Computed values

## Hf5TaAg2 (P-4m2), -1.2% uniaxial strain along [001]
hybrid DFT (HSE06) results
volume: 20.1 Å³ per atom

## AlBP2 (R3m)
DFT (PBEsol) results
volume: 15.8 Å³ per atom

## ErMo(CN)8·4H2O (P4/nmm, tetragonal)
r2SCAN+rVV10 results
volume: 13.8 Å³ per atom

## V3InSb5 (P6/mmm, hexagonal)
r2SCAN+rVV10 results
volume: 24.2 Å³ per atom

## Mo5IrB6 (Amm2, orthorhombic), without spin polarization
DFT (r2SCAN) results
volume: 10.3 Å³ per atom

## CsTh2As2P (P3m1, trigonal)
r2SCAN+rVV10 results
volume: 32.0 Å³ per atom

## Sr2MnO3 (Immm, orthorhombic)
DFT (PBEsol) results
volume: 14.2 Å³ per atom

## Hf6RhSb2 (P-62m, hexagonal)
DFT (r2SCAN) results
volume: 21.0 Å³ per atom

## La2Rh3PtAs4 (P-4m2, tetragonal)
DFT (r2SCAN) results
volume: 18.9 Å³ per atom

## SrAlSi (P63/mmc)
DFT (r2SCAN) results
volume: 24.9 Å³ per atom

## YAlS3 (R-3)
DFT (r2SCAN) results
volume: 21.1 Å³ per atom

## AgBi2SbO6 (Pm, monoclinic)
r2SCAN+rVV10 results
volume: 14.4 Å³ per atom

## LaNiAg (Pnma, orthorhombic)
DFT (r2SCAN) results
volume: 20.7 Å³ per atom

## ordered Mg0.2Cd0.8O (I4/m, tetragonal)
DFT (r2SCAN) results
volume: 12.4 Å³ per atom

## In3AlTe4 (Pmn21)
r2SCAN+rVV10 results
volume: 32.7 Å³ per atom

## YZr4N4 (I4/m)
DFT (r2SCAN) results
volume: 14.0 Å³ per atom

## lithium calcium phosphate (P31c, trigonal)
DFT (r2SCAN) results
volume: 11.6 Å³ per atom
experimental value: volume = 11.63 Å³/atom (diffraction)

## Y4RhBi (P21/m, monoclinic)
DFT (r2SCAN) results
volume: 28.2 Å³ per atom

## InTi4N3 (P63/mmc)
DFT (r2SCAN) results
volume: 11.8 Å³ per atom

## cesium silver antimony bromide double perovskite (Fm-3m, cubic)
r2SCAN+rVV10 results
volume: 34.5 Å³ per atom

## Ca2MgPt4Sb3 (P-4m2, tetragonal)
DFT (r2SCAN) results
volume: 21.9 Å³ per atom

## V3Ru5 (Pbam, orthorhombic)
DFT (r2SCAN) results
volume: 13.5 Å³ per atom

## Rb2NbCl3F (Immm, orthorhombic)
hybrid DFT (HSE06) results
volume: 26.2 Å³ per atom

## TiPtTe4 (P2/m, monoclinic), under 1.5 GPa
r2SCAN+D3(BJ) results
volume: 25.8 Å³ per atom